First-principles data

| Formula | Symmetry | Case | experimental value | Theory | Remark | Result |
|---|---|---|---|---|---|---|
| tetragonal Zr2TiCu | P4/mmm, #123 | - | - | DFT (LDA) | - | Debye temperature from elastic wave velocities 332.5 K |
| CoCu2Al | R3m | (11-20) surface, 3.9 Å film | - | DFT-PBEsol | - | surface energy γ 1.9 J/m² |
| (1 0 -1)-oriented monoclinic Sn2O3 surface | C2/m, #12 | top layer O, then SnO, from the bulk band edges | - | DFT-HSE06 | - | surface IP 5.7 eV |
| (0 1 0)-oriented monoclinic Ga2SSeTe surface | Cc, #9 | slab thickness = 10.3 Å | - | r2SCAN-L | - | calculated energy band gap 1.1 eV |
| tetragonal Mg2Co2AgZn5 | P4/mbm, #127 | neutral vacant zinc site, Wyckoff 2c, x = 0, y = 0.5, z = 0.5, zinc-rich | - | DFT-r2SCAN | ends as Co on Zn's site beside a vacancy of Co | defect formation energy -0.1 eV |
| monoclinic HfTe3 | P21/m, #11 | - | bulk modulus 45.3 GPa (295 K, high-pressure synchrotron powder diffraction) | r2SCAN+rVV10 | - | G-modulus 19.2 GPa; modulus of elasticity 48.6 GPa; ν 0.26; volumetric mass density 8.00 g/cm3; hydrostatic bulk modulus 32.5 GPa; universal anisotropy index A^U 2.3 |
| Ba5OSe4 | I4 | - | - | r2SCAN and r2SCAN+rVV10 | signs depend on the cell's orientation | electro-optical coefficient r51 7.03 pm/V; electro-optical coefficient r33 -1.73 pm/V; electro-optical coefficient r13 0.80 pm/V; electro-optical coefficient r41 -0.40 pm/V |
| TiTa2C2 | R-3m | - | - | DFT-r2SCAN | - | calculated energy band gap 0.0 eV |
| β-PbO2 | - | - | formation enthalpy -277.4 kJ/mol, or -0.9584 eV/atom (plattnerite, 298.15 K) | r2SCAN, corrected for spin-orbit coupling | - | formation energy per atom -0.9 eV per atom |
| Ag2BiScSe4 | P2/m | - | - | HSE06 + spin-orbit coupling | - | intrinsic electrical conductivity divided by the relaxation time at 600 K 0.0037 ×10¹⁸ per Ω m s; intrinsic electrical conductivity divided by the relaxation time at 900 K 0.088 ×10¹⁸ per Ω m s |
| monoclinic ScSeS | C2/m, #12 | - | - | DFT-r2SCAN | - | G-modulus 27.6 GPa; modulus of elasticity 69.1 GPa; ν 0.25; volumetric mass density 3.80 g/cm3; hydrostatic bulk modulus 39.7 GPa; universal anisotropy index A^U 2.5 |
| orthorhombic GeSiO4 | Fdd2, #43 | - | - | r2SCAN0 | - | calculated energy band gap 7.6 eV |
| orthorhombic Ba2Sc2O5 | Pbam, #55 | - | - | r2SCAN, of the electrons alone, at long wavelengths | - | double refraction 0.023; index of refraction 2.025 |
| Mn6S4SeTe | Cm | - | - | DFT-HSE06 | not the ground state | largest local magnetic moment (spin contribution) 4.596 μB |
| tetragonal Sr2CuAu4Al3 | P-4m2, #115 | - | - | DFT-r2SCAN | - | absolute value of the nuclear quadrupole coupling constant of copper 13.6 MHz; highest NQR transition frequency for Cu 6.79 MHz |
| tetragonal Ba2PdAu4Ge3 | P-4m2, #115 | - | - | DFT-r2SCAN | - | 5p-projected electron count per Ba site in the occupied bands 6.0; mean energy of the filled barium 5p states measured from the Fermi level -13.35 eV; 4d-projected electron count per Pd site in the occupied bands 9.5; mean energy of the filled palladium 4d states measured from the Fermi level -2.07 eV; 5d-projected electron count per Au site in the occupied bands 9.6; mean energy of the filled gold 5d states measured from the Fermi level -4.77 eV |
| polar orthorhombic HfO2 | - | interstitial nitrogen diffusion, triply negative | - | DFT-HSE06 | r2SCAN's barrier changed by -0.35 eV from the smaller supercell to the larger, so it may not be converged in the cell's size; r2SCAN's value in the smaller cell, where this and the later corrections are taken, differs from the larger cell's by 0.34 eV; this method missed its lab check | activation energy for migration along [0 0 1] 1.33 eV |
| amorphous Si0.55Al0.45O0.906N0.579 | - | - | - | r2SCAN with HSE06's shift | a learned potential made the glass | calculated Tauc gap 5.183 eV; refractive index at 633 nm 1.778 |
| triclinic C16H20MnN8O6 | P-1, #2 | - | - | r2SCAN+rVV10 shifted to the HSE06 gap | - | calculated offset of the absorption onset above the band gap 0.05 eV; absorption coefficient at 589 nm from direct transitions 7.5 per μm; ideal PCE at 0.5 μm absorber thickness (direct transitions only) 19.3 % |
| orthorhombic TaRh2 | Cmcm, #63 | (010) in-plane biaxial strain of -1.2% | - | DFT-PBEsol | - | min. optical phonon freq. at Γ (imag. as negative) 94.98 cm-1 |
| YGG (Y3Ga5O12) | - | gap: G0W0 | - | G0W0@r2SCAN | - | calculated lowest direct QP bandgap (G0W0, before subtracting the exciton binding energy) 6.05 eV |
| monoclinic SrTeO3·H2O | P21/c, #14 | - | - | r2SCAN+rVV10 | - | G-modulus 16.5 GPa; modulus of elasticity 43.9 GPa; ν 0.33; volumetric mass density 4.33 g/cm3; hydrostatic bulk modulus 41.6 GPa; universal anisotropy index A^U 2.2 |
| monoclinic C16H16N2O4Zn | P2/c, #13 | - | - | r2SCAN+rVV10 | - | calculated energy band gap 2.5 eV |
| cubic Si | Ia-3, #206 | free holes | - | r2SCAN + spin-orbit coupling | The undoped crystal's own electrons and holes change the coefficient by 10 μV/K or more up to 10²⁰ per cm³ at 300 K, up to 10²⁰ at 600 K and up to 10²⁰ at 900 K, and the second set's often at heavier doping and lower temperature too. Those values, of which some even have their sign reversed, hang on the overlap, and on giving electrons and holes the same relaxation time. r2SCAN can close a real gap. HSE06 gives these bands no gap | thermopower at room temperature for a doping level of 1e+18 cm⁻³ -20 uV/K; thermopower at room temperature for a doping level of 1e+19 cm⁻³ -16 uV/K; thermopower at room temperature for a doping level of 1e+20 cm⁻³ 50 uV/K; thermopower at room temperature for a doping level of 1e+21 cm⁻³ 29 uV/K |
| largely disordered PtZr on amorphous ZrO2 with 7 O/nm² between them | - | - | - | r2SCAN with HSE06 band edges | a learned potential made the glass; doubtful | hole barrier height 4.116 eV |
| Li2CrO4·2H2O | P212121 | - | - | DFT-r2SCAN | - | mean atoms-in-molecules (AIM) basin volume for Li 3.1 Å3; mean atoms-in-molecules (AIM) basin volume for Cr 7.1 Å3; mean atoms-in-molecules (AIM) basin volume for O 17.4 Å3; mean atoms-in-molecules (AIM) basin volume for H 1.9 Å3 |
| hexagonal Pd3Al | P63/mmc, #194 | - | - | HISS | - | average volume per atom 15 Å³ per atom |
| Al0.5625Ga0.4375P0.1875Sb0.8125/InAs0.5625P0.0625Sb0.375 on Al0.5625Ga0.4375Sb(001) | - | - | - | HSE06 + spin-orbit coupling | a layer has next to no gap | conduction band offset of the second layer with respect to the first layer -0.973 eV; valence band offset of the first layer with respect to the second layer -0.0715 eV; calculated band gap of the first layer 1.08 eV |
| defect chalcopyrite ZnIn2Se4 | - | - | - | r2SCAN and r2SCAN+rVV10 | - | ε(0) 10 |
| TiGe2 on β-Ga2O3(010) | - | - | - | r2SCAN with HSE06 band edges | this method failed its lab check | electron barrier height 0.12 eV; hole barrier height 4.07 eV |
| orthorhombic LaPtGa | Pnma, #62 | - | - | DFT-r2SCAN | - | RMS atomic displacement (Ga, a axis, 298 K) 0.110 angstrom; root-mean-square displacement of gallium atoms along b at 298 K 0.095 angstrom; u_rms of Ga along c at 298 K 0.094 angstrom |
| NaBaMoF6 | P312 | - | - | r2SCAN+U | - | average volume per atom 17 Å³ per atom |